At the r²SCAN level, monoclinic Ca₂P₆O₁₇ (P2₁) shows an atomic volume of 13 Å³ per atom. According to r²SCAN, CaRuIn4 (Pmma) has an atomic volume of 23 Å³ per atom. At the HSE06 level, rhombohedral InGeTe₂ (R3̄m) (+3% biaxial strain in the (0001) plane) shows an atomic volume of 29 Å³ per atom. According to r²SCAN, orthorhombic Ba₂Eu₂ZnPtO₈ (Pnma) has an atomic volume of 14 Å³ per atom. Experiment gives it a volume of 14.32 Å³/atom (diffraction). At the r²SCAN level, LaAg (Cmcm) shows an atomic volume of 29 Å³ per atom. When LaAg (Pm-3m) is measured, the volume is 26.58 Å³/atom (diffraction). At the r²SCAN level, monoclinic strontium rhodium zirconium oxide Sr₂RhZrO₆ (C2/m) shows an atomic volume of 13 Å³ per atom. According to r²SCAN, SrHgSn (P63mc) has an atomic volume of 29 Å³ per atom. At the r²SCAN level, cubic Y-Sc compound Y₇Sc (Fm3̄m) shows an atomic volume of 33 Å³ per atom. At the LDA level, orthorhombic K₂PdClBr₃ (Amm2) shows an atomic volume of 29 Å³ per atom. At the PBEsol level, monoclinic Ta-Co compound Ta₅Co (C2/m) shows an atomic volume of 16 Å³ per atom. According to r²SCAN, monoclinic Ti-Mn-Pd compound TiMnPd₄ (C2/m) has an atomic volume of 15 Å³ per atom. At the PBEsol level, Zn3Ag (P-6m2) shows an atomic volume of 15 Å³ per atom. At the r2SCAN+rVV10 level, CsMnZr6I14 (Cmce) shows an atomic volume of 35 Å³ per atom. As measured, it has a volume of 34.61 Å³/atom (diffraction). According to HISS, delafossite PdCoO2 (R-3m) has an atomic volume of 10 Å³ per atom. At the MACE-MPA-0 (machine-learned potential) level, rhombohedral Ba-Ag-Zn compound BaAg₂Zn (R3̄m) shows an atomic volume of 27 Å³ per atom. At the r²SCAN level, orthorhombic Sr-Mg-Au-Ga compound SrMgAuGa₂ (Imm2) shows an atomic volume of 22 Å³ per atom.